{"formula": "CdZnSe2", "sg": "P-4m2", "case": "-3% uniaxial strain along [001]", "xc": "PBE+D3(BJ)", "volume per atom [Å³/atom]": 25.2}
{"formula": "B1 strontium monoselenide", "case": "-1.6% [110] uniaxial strain", "xc": "DFT-LDA", "volume per atom [Å³/atom]": 28.6, "experiment": "unstrained SrSe (Fm-3m): volume 30.23 Å³/atom (diffraction)"}
{"formula": "LaSeCl", "sg": "Pnma, no. 62", "xc": "r2SCAN+rVV10", "volume per atom [Å³/atom]": 27.2}
{"formula": "GaAlP₂", "sg": "P4̄m2, no. 115", "xc": "DFT-LDA", "volume per atom [Å³/atom]": 19.8}